CaY3Ti4O12 (P1) / HSE06 / calculated band gap 1.6 eV
C15H8BrCl2FO (Pc) / HSE06 / calculated band gap 3.3 eV
CoPdAg2In (P3m1) / r²SCAN+rVV10 / calculated band gap 0.0 eV
monoclinic GeP / evGW0 / calculated band gap 1.3 eV [experiment: band gap = 0.9 eV]
chalcopyrite AgInTe2 / TASK / calculated band gap 1.0 eV [experiment: band gap = 0.97 eV (chalcopyrite, 300 K)]
MgRuO4 (P2/c), (001) surface, 12.6 Å film / PBEsol / calculated band gap 0.0 eV
InGaPAs (Pmm2) / HSE06 / calculated band gap 1.1 eV
SrCaAg2AsP (P3m1), superlattice, 1/1 stacking / HSEsol / calculated band gap 0.7 eV
K3Cr(AsO4)2 (P-3m1) / HSE06 / calculated band gap 4.3 eV
CuSiF6·4H2O (P21/c) / r²SCAN+U+rVV10 / calculated band gap 3.2 eV
Hf2FeIn (P4/mmm), (110) surface, 8.6 Å film / PBEsol / calculated band gap 0.0 eV
SiO2 (Cmcm) / HSE06 / calculated band gap 7.2 eV [experiment: SiO2 (amorphous, fused silica): band gap = 8.9 eV]
Fe4Ni (Fmmm) / r²SCAN / calculated band gap 0.0 eV
Eu5(PO4)3Cl (P63/m) / r²SCAN / calculated band gap 0.9 eV
GaAlS3 (Cc) / r²SCAN / calculated band gap 2.8 eV
Y3GaTe6 (Cmc21) / HSE06 / calculated band gap 1.4 eV